{"formula": "WNb", "sg": "Fd-3m", "xc": "PET-OMAD-S (machine-learned potential)", "min. optical phonon freq. at Γ (imag. as negative) [1/cm]": 157.1, "mean linear thermal expansivity at 300 K [10⁻⁶/K]": 5.664, "Grüneisen coefficient at a temperature of 300 K": 1.553, "heat capacity at 300 K under constant pressure [J/(mol K)]": 47.68, "entropy at 298.15 K [J/(mol K)]": 66.54}
{"formula": "WN", "sg": "Pm-3m", "xc": "PET-OMAD-S (machine-learned potential)", "min. optical phonon freq. at Γ (imag. as negative) [1/cm]": 130.8, "mean linear thermal expansivity at 300 K [10⁻⁶/K]": 3.671, "Grüneisen coefficient at a temperature of 300 K": 1.435, "heat capacity at 300 K under constant pressure [J/(mol K)]": 37.46, "entropy at 298.15 K [J/(mol K)]": 41.56}
{"formula": "cotunnite-type PbBr2", "sg": "Pnma", "case": "at 6 GPa", "xc": "r2SCAN meta-GGA", "min. optical phonon freq. at Γ (imag. as negative) [1/cm]": 32.08, "mean linear thermal expansivity at 300 K [10⁻⁶/K]": 14.18, "Grüneisen coefficient at a temperature of 300 K": 1.615, "heat capacity at 300 K under constant pressure [J/(mol K)]": 74.76, "entropy at 298.15 K [J/(mol K)]": 141.09, "experiment": "PbBr2 (Pnma) at ambient pressure: heat capacity = 80.12 J/(mol K) (298 K), standard entropy = 161.5 J/(mol K) (298.15 K, evaluated compilation)"}
{"formula": "TaSiGe", "sg": "P4/nmm", "xc": "PET-OMAD-S (machine-learned potential)", "min. optical phonon freq. at Γ (imag. as negative) [1/cm]": 101.3, "mean linear thermal expansivity at 300 K [10⁻⁶/K]": 8.181, "Grüneisen coefficient at a temperature of 300 K": 1.655, "heat capacity at 300 K under constant pressure [J/(mol K)]": 68.31, "entropy at 298.15 K [J/(mol K)]": 84.99}